Calculated properties

## PaRuSn (P-62m)
r²SCAN results
density: 11.93 g/cm³
energy above competing phases: -42 meV/atom
cohesive energy: 5.88 eV/atom
states at Fermi level: 0.41 per eV per atom

## ordered KI0.5Cl0.5 (P4/mmm)
GGA-PBEsol results
volume: 37.7 Å³/atom

## Tl2NiCrCl6 (P4/mmm)
r2SCAN+U results
volume: 23.6 Å³/atom

## CsNa2FeAs2 (C2/m)
r²SCAN results
largest atomic moment: 3.59 μB
magnetisation: 0.35 T

## TaVN (P3m1)
RPBE results
density of states within about 0.2 eV of the Fermi level: 0.508 states/eV per atom
mean Fermi velocity: 4.430 10⁵ m/s

## δ-titanium hydride, -4.5% (001) biaxial strain
GGA-PBE results
resistivity times mean free path, ρλ (in the basal plane): 16.16 10⁻¹⁶ Ω m²
resistivity times mean free path, ρλ (along c): 22.57 10⁻¹⁶ Ω m²
energy relative to the unstrained cell: 4.024 meV/atom
mean in-plane stress, positive in tension: -5.060 GPa

## CrAsO5 (P4/n)
a learned potential, which relaxed it where DFT didn't results
volume, as a learned potential alone relaxes it: 11.92 Å³ per atom
formation energy, as a learned potential alone relaxes it: -1.542 eV per atom
energy above rivals, as a learned potential alone relaxes it: 34 meV per atom

## InAuAgSn (P3m1)
r²SCAN results
formation energy: -0.11 eV/atom

## α-Ti (P63/mmc), -1.2% biaxial strain in the (0001) plane
r²SCAN results
lowest optical phonon at the zone centre (negative if imaginary): 143.7 cm⁻¹
resistivity from phonons at 300 K (in the basal plane): 43.99 μΩ cm
resistivity from phonons at 300 K (along c): 41.33 μΩ cm
electron-phonon coupling constant λ: 0.510
electrons' mean free path at 300 K: 3.150 nm
lab value: unstrained Ti (P63/mmc): resistivity 48 μΩ cm (single crystal, along c, 273 K); unstrained Ti (hcp, P63/mmc): electron–phonon coupling constant 0.38; unstrained Ti (hexagonal, P63/mmc): resistivity 45.4 μΩ cm (single crystal, in the basal plane, 298 K)

## Cs2CaScBr6 (P-6m2)
r2SCAN+rVV10 results
density: 4.04 g/cm³
energy above competing phases: 18 meV/atom
cohesive energy: 3.77 eV/atom

## MnCrOs2O5F3 (Pmn21)
r²SCAN results
largest atomic moment: 4.21 μB
magnetisation: 0.00 T
size of the spin polarisation at Fermi level: 0.0 %
lead of parallel spins over the best other order: -13 meV per magnetic atom

## SnSb2Te (R3m)
r2SCAN+rVV10 results
formation energy: -0.12 eV/atom

## HgBrCl (P212121)
HSE results
calculated band gap: 3.44 eV

## Sc2OCl2 (R-3m)
r2SCAN+rVV10 results
density: 3.09 g/cm³
energy above competing phases: 1 meV/atom
cohesive energy: 5.48 eV/atom
states at Fermi level: 0.28 per eV per atom

## ordered Sc0.5Ga0.5N (P-4m2)
MACE-MPA-0 (machine-learned potential) results
volume: 13.1 Å³/atom

## KCaF3 (R3c)
DD-r2SCANH results
excess of the least direct gap over the band gap by DD-r2SCANH: 0.04 eV